Computed values

tungsten(IV) oxide (P4₂/mnm, No. 136) by r2SCAN+U -> magnetic moment 0.67 Bohr magnetons per atom
ordered TiSSe₀.₅Te₀.₅ (P3m1, No. 156) by r2SCAN+rVV10 -> formation energy per atom -1.32 eV/atom
amorphous Si₅₉N₃₆C₅ (ρ = 2.618 g/cm³) by r2SCAN+rVV10 (remark: a learned potential made the glass) -> harmonic vibrational heat capacity per unit mass at 500 K 0.929 J/g·K, harmonic vibrational heat capacity per unit mass at 600 K 0.980 J/g·K
Sr₄AlRuO₈ (Cmmm, No. 65), 600 K by DFT (r2SCAN) -> phonon frequency below which 50% of the heat is carried 72 cm^-1, phonon frequency below which 90% of the heat is carried 355 cm^-1
K₃Ta₂TcO₈F (Cmcm, No. 63) by DFT (r2SCAN) -> D_calc 6.16 g cm⁻³, decomposition energy ΔEd (compound minus competing phases) 39 meV atom⁻¹, atomization energy per atom 5.86 eV/atom
CaLaNiZn (Amm2, No. 38) by DFT (r2SCAN) (remark: metallic, and in good metals electrons carry most of the heat) -> K/μ 2.49, longitudinal sound velocity vL 3.58 km/s, transverse acoustic velocity 1.83 km/s, Debye velocity 2.05 km/s, T_Debye 211 K, minimum phonon thermal conductivity 0.48 W/(m·K)
CoIrSi (Pnma, No. 62) by r2SCAN with spin–orbit coupling -> orbital magnetic moment of iridium with spins along the b axis 0.004 μ_B
Cu₂CdGeTe₃Se (Cm, No. 8) by DFT (r2SCAN) -> magnetic moment 0.00 Bohr magnetons per atom
BaRuIrP2 (I-4m2) by DFT (r2SCAN) -> density of states at the Fermi level 0.33 per eV per atom
amorphous 76.5HfO₂–23.5Lu₂O₃ (mol%) by r2SCAN with HSE06's shift (remark: a learned potential made the glass) -> calculated Tauc-plot optical bandgap 5.41 eV, n at 633 nm 2.048
Pd₂MnAl (P4/mmm, No. 123) by DFT (r2SCAN) -> Drude plasma frequency 3.89 eV, root-mean-square Fermi velocity 5.99 ×10⁵ m/s, product of resistivity and mean free path 20.7 ×10⁻¹⁶ Ω m², minimum plasma frequency 2.93 eV, maximum plasma frequency 4.29 eV, ρ × λ (best axis) 17.2 ×10⁻¹⁶ Ω m²
C5H7N3S (P21/c) by r2SCAN+rVV10 -> ⟨V_Bader⟩(C) 7.7 Å3, ⟨V_Bader⟩(H) 5.8 Å3, ⟨V_Bader⟩(N) 16.9 Å3, ⟨V_Bader⟩(S) 24.5 Å3
Ba₂PdPH (P2₁/m, No. 11) by r2SCAN+rVV10 -> energy above hull (E_hull) 33 meV atom⁻¹, atomization energy per atom 3.88 eV/atom, D_calc 5.49 g cm⁻³
Pd3Ag5 (Cmmm) by rev-vdW-DF2 -> calculated band gap 0.00 eV
Sc₃AlSi₂ (Immm, No. 71) by DFT (r2SCAN) -> bare intraband plasma frequency ħω_p 3.26 eV, smallest principal value of unscreened ħω_p 2.15 eV, lowest plasmon energy ħω_pl 15.69 eV, solar absorptance of an opaque sample 50 %, daylight transmission at 10 nm thickness 32 %, spectral width of the indefinite-permittivity range 0.00 eV
YSn3 (Cmcm) by DFT (r2SCAN) -> (ρλ)_max (worst transport axis) 37.9 ×10⁻¹⁶ Ω m²
Ag₄Au₈In (Pmm2, No. 25) by DFT (r2SCAN) -> Ag 4d contribution to N(EF) in states per eV per Ag atom 0.044, Au 5d contribution to N(EF) in states per eV per Au atom 0.075, In 5s contribution to N(EF) in states per eV per In atom 0.077, In 5p contribution to N(EF) in states per eV per In atom 0.51
Ba₂Au₃Sn₄Bi (P-4m2, No. 115) by DFT (r2SCAN) -> K0 59 GPa
EuThTe₆ (Amm2, No. 38) by r2SCAN+rVV10 -> DOS at EF with SOC 0.61 per eV per atom
amorphous 93.6SiO₂–3.7P₂O₅–2.7Al₂O₃ (mol%) by DFT (r2SCAN) (remark: a learned potential made the glass) -> zero-frequency dielectric constant 4.037
ordered Mg₀.₇₅Zn₀.₂₅O (Cmmm, No. 65), Mg interstitial (Mgᵢ) by DD-RSH-CAM (remark: further charges may be stable) -> (2+/1+) CTL above the VBM 5.92 eV, (2+/1+) CTL below the CBM 1.22 eV, (1+/0) CTL above the VBM 6.54 eV, (1+/0) CTL below the CBM 0.61 eV
C₁₃H₁₇NO₃SSe₂ (P-1, No. 2) by r2SCAN+rVV10 -> energy above hull (E_hull) 180 meV atom⁻¹, atomization energy per atom 4.57 eV/atom, D_calc 1.96 g cm⁻³
Zr₂RhAu₆ (C2/m, No. 12) by DFT (r2SCAN) -> formation energy per atom -0.48 eV/atom
Ru(NH₃)₂(NO)Cl₃ (P2₁/c, No. 14) by r2SCAN+rVV10 -> ⟨V_Bader⟩(Ru) 12.2 Å3, ⟨V_Bader⟩(O) 15.5 Å3, ⟨V_Bader⟩(N) 13.0 Å3, ⟨V_Bader⟩(H) 3.3 Å3, ⟨V_Bader⟩(Cl) 29.9 Å3
Hf₅Mn₄Cu (P4/mmm, No. 123), uniaxial strain ε = +2.4% along [110] by DFT (PBEsol) (remark: doubtful) -> DOS within ~0.2 eV of EF 1.049 states/eV per atom, max. atomic spin moment ms 0.919 μ_B, elastic strain energy 3.741 meV atom⁻¹
Y₂LuScO₆ (P-6m2, No. 187), S replacing O (SO) (next to 3 Lu), 1 out of 18 by hybrid DFT (HSE06) (remark: doubtful: it includes the strain energy of another functional's geometry) -> substitution energy 4.56 eV
CsRbGeCl₄ (I4mm, No. 107) by DFT (r2SCAN) -> cell volume per atom 33.0 Å³/atom
cubic perovskite calcium zirconium oxide by vdW-DF2 -> cell volume per atom 14.7 Å³/atom; vs experiment: volume = 12.99 Å³/atom (diffraction)
KLi₄NbO₅ (P-1, No. 2), H at an interstitial site (Hᵢ), under the most favorable growth conditions for the defect by r2SCAN with HSE06 band edges (remark: further charges may be stable) -> defect formation energy with EF halfway between the VBM and CBM 1.16 eV
Cu₇Ge (Fm-3m, No. 225), Sb replacing Ge (SbGe), 1 out of 4 by PET-OMat-S (machine-learned potential) -> substitution energy 0.58 eV
CsAgTe (P-6m2, No. 187) by r2SCAN+rVV10 -> electron DOS mass mde 0.15 mₑ, NC (300 K) 1.5e+18 cm^-3, energy separation to the next conduction band 1.35 eV, hole effective mass 0.41 mₑ, hole DOS effective mass 1.2 mₑ, 300 K effective density of valence-band states NV 3.1e+19 cm^-3
Gd₃Lu₅O₁₂ (P1, No. 1) by r2SCAN and HSE06 (remark: signs depend on the cell's orientation) -> piezoelectric modulus e31 0.02 C/m², piezoelectric modulus e32 0.01 C/m², piezoelectric modulus e33 0.04 C/m², piezoelectric modulus e34 0.04 C/m², piezoelectric modulus e35 0.02 C/m², piezoelectric modulus e36 0.01 C/m²